DFT results

formula & symmetry & method & remark & formation energy [eV/atom] & expt. \\
\hline
YNiGa3 & I-4m2 & r2SCAN meta-GGA & - & -0.57 & - \\
MoNi₉Sn₂ & P4/mmm & r2SCAN meta-GGA & - & -0.07 & - \\
Mn2Fe2Pt4Ni5 & Cm & r2SCAN+rVV10 & doubtful: it includes the strain energy of another functional's geometry & -0.27 & - \\
CuIn₂PSe₂ & I-4m2 & r2SCAN meta-GGA & - & -0.50 & - \\
Ag₂Ca₂Sn & P4/mbm & r2SCAN meta-GGA & - & -0.41 & - \\
MoO₅P & Cc & r2SCAN+U & - & -2.25 & - \\
CuFe₃O₁₆P₄ & Pm & r2SCAN+U & - & -2.04 & - \\
Np₂PuRb₂Se₆ & C2/m & r2SCAN+rVV10 & - & -1.76 & - \\
Mn₂Ta Laves phase & - & PBE+D3 & - & -0.27 & formation enthalpy = -43 kJ/mol (by direct synthesis calorimetry) \\
C₆H₁₅BaO₁₃P₃ & P-1 & r2SCAN+rVV10 & - & -1.23 & - \\
CrGeMnV & F-43m & r2SCAN meta-GGA & - & -0.15 & - \\
ScZr₇ & Fm-3m & r2SCAN meta-GGA & - & 0.07 & - \\
Cu₂Se₃Ti & C2/m & DFT (PBEsol) & - & -0.66 & - \\
Nb₃Si₄Ti₃ & Amm2 & r2SCAN meta-GGA & - & -0.82 & - \\
CeCl₆Cs₂ & Fm-3m & r2SCAN+rVV10 & - & -2.42 & CeCl6Cs2 (phase not stated): formation enthalpy = -1974.1 kJ/mol (298 K) \\
GaPt₅Sc₆ & P2/m & r2SCAN meta-GGA & - & -1.20 & - \\